First-principles data

When Nb2Se3 (Mo2S3 type, P21/m) is measured, the density is 7.012 g/cm³ (X-ray density, X-ray diffraction). When Nb2Se3 (P21/m) is measured, the Sommerfeld coefficient is 9.95 mJ/(mol K²) (by relaxation calorimetry, on a flux-grown single crystal). DFT-r2SCAN predicts that Nb2Se3 in C2/m, no. 12 has a convex hull distance ΔE_hull of 38 meV/atom, an E_coh per atom of 5.09 eV per atom, a N(E_F) of 0.37 per eV per atom, a band value of the electronic specific heat coefficient of 4.35 mJ/(mol K²) and a density ρ of 6.76 g/cm³.

DFT-r2SCAN predicts that AgRuY2 in Fm-3m, no. 225 has a convex hull distance ΔE_hull of 58 meV/atom, an E_coh per atom of 4.69 eV per atom, a N(E_F) of 0.54 per eV per atom, a band value of the electronic specific heat coefficient of 5.08 mJ/(mol K²) and a density ρ of 7.51 g/cm³.

DFT-r2SCAN predicts that GaZnCuRu in Pmmm, no. 47 has a convex hull distance ΔE_hull of 19 meV/atom, an E_coh per atom of 3.84 eV per atom, a N(E_F) of 0.35 per eV per atom, a band value of the electronic specific heat coefficient of 3.28 mJ/(mol K²) and a density ρ of 9.51 g/cm³.

DFT-r2SCAN gives Pd5ZrAs in P4/mmm, no. 123 a convex hull distance ΔE_hull of 0.0 meV/atom, an E_coh per atom of 4.81 eV per atom, a N(E_F) of 0.37 per eV per atom, a band value of the electronic specific heat coefficient of 6.09 mJ/(mol K²) and a density ρ of 10.13 g/cm³.

DFT-r2SCAN predicts that Ga3FeSc3Ge2 in P-62m, no. 189 has a convex hull distance ΔE_hull of 18 meV/atom, an E_coh per atom of 4.30 eV per atom, a N(E_F) of 0.24 per eV per atom, a band value of the electronic specific heat coefficient of 5.13 mJ/(mol K²) and a density ρ of 5.94 g/cm³.

DFT-r2SCAN gives Tl3Er5 in I4/mcm, no. 140 (remark: 4f levels left out) a convex hull distance ΔE_hull of 27 meV/atom, a N(E_F) of 0.43 per eV per atom, a band value of the electronic specific heat coefficient of 8.16 mJ/(mol K²), a density ρ of 10.83 g/cm³ and a heat of formation with spin-orbit effects included of -0.453 eV per atom.

DFT-r2SCAN predicts that GaY2Se in R-3m, no. 166 has a convex hull distance ΔE_hull of 71 meV/atom, an E_coh per atom of 4.77 eV per atom, a N(E_F) of 0.35 per eV per atom, a band value of the electronic specific heat coefficient of 3.28 mJ/(mol K²) and a density ρ of 5.46 g/cm³.

DFT-r2SCAN gives Cr4WTi in F-43m, no. 216 a convex hull distance ΔE_hull of 162 meV/atom, an E_coh per atom of 4.29 eV per atom, a N(E_F) of 0.88 per eV per atom, a band value of the electronic specific heat coefficient of 12.48 mJ/(mol K²), a density ρ of 9.35 g/cm³ and a heat of formation with spin-orbit effects included of 0.148 eV per atom.

r²SCAN+rVV10 gives CuPdBa2 in R3m, no. 160 a convex hull distance ΔE_hull of 14 meV/atom, an E_coh per atom of 3.55 eV per atom, a N(E_F) of 0.96 per eV per atom, a band value of the electronic specific heat coefficient of 9.08 mJ/(mol K²) and a density ρ of 5.11 g/cm³.

DFT-r2SCAN gives In3Cu2IrMg3 in P-62m, no. 189 a convex hull distance ΔE_hull of 73 meV/atom, an E_coh per atom of 3.19 eV per atom, a N(E_F) of 0.31 per eV per atom, a band value of the electronic specific heat coefficient of 6.66 mJ/(mol K²), a density ρ of 7.59 g/cm³ and a heat of formation with spin-orbit effects included of -0.157 eV per atom.

DFT-r2SCAN gives InZnPd2Sc4 in R-3m, no. 166 a convex hull distance ΔE_hull of 52 meV/atom, an E_coh per atom of 4.18 eV per atom, a N(E_F) of 0.63 per eV per atom, a band value of the electronic specific heat coefficient of 11.92 mJ/(mol K²) and a density ρ of 6.21 g/cm³.

DFT-r2SCAN predicts that Bi3La3O11 in Pn-3, no. 201 has a convex hull distance ΔE_hull of 92 meV/atom, an E_coh per atom of 5.13 eV per atom, a N(E_F) of 0.23 per eV per atom, a band value of the electronic specific heat coefficient of 9.4 mJ/(mol K²), a density ρ of 7.96 g/cm³ and a heat of formation with spin-orbit effects included of -2.115 eV per atom.